Calculated properties

Task: estimate the MS1 result for Nb2Ta in C2/m.
Answer: volume 17.7 Å³ per atom

Task: estimate the PET-OMat-S+D3(BJ) (machine-learned potential) result for MgY2Se4 in I-4.
Answer: volume 31.4 Å³ per atom

Q: What does DFT (LDA) give for IrSi2 in Fm-3m?
A: The volume is 15.0 Å³ per atom.

Q: What does DFT-r2SCAN give for Mn2Pd4GaSb in R-3m?
A: The volume is 15.7 Å³ per atom.

Q: What does PET-MAD-S 1.6 (machine-learned potential) give for TlInCdGeS4 in I222?
A: The volume is 24.8 Å³ per atom.

Task: estimate the DFT-r2SCAN result for VMo2CrO6 in R3 (under 8 GPa pressure).
Answer: volume 9.5 Å³ per atom

Q: What does BEEF-vdW give for ordered HfTe0.5Se2.5 in Pm?
A: The volume is 26.5 Å³ per atom.

Task: estimate the SCAN result for γ'-MoC in P63/mmc.
Answer: volume 10.4 Å³ per atom

Task: estimate the DFT-r2SCAN result for Ba2MgIrO6 in Fm-3m.
Answer: volume 13.2 Å³ per atom

Task: estimate the DFT-r2SCAN result for Ca2Ni4ZnSb3 in P-4m2.
Answer: volume 18.6 Å³ per atom

Task: estimate the DFT-PBEsol result for ZrTa3Pt2Ge4 in Cm (+0.5% strain applied along the [001] axis).
Answer: volume 16.6 Å³ per atom

Task: estimate the DFT-PBEsol result for LiSbO3 in R-3c.
Answer: volume 10.5 Å³ per atom
Experiment gives LiSbO3 (Pnna) a volume of 10.78 Å³/atom (diffraction).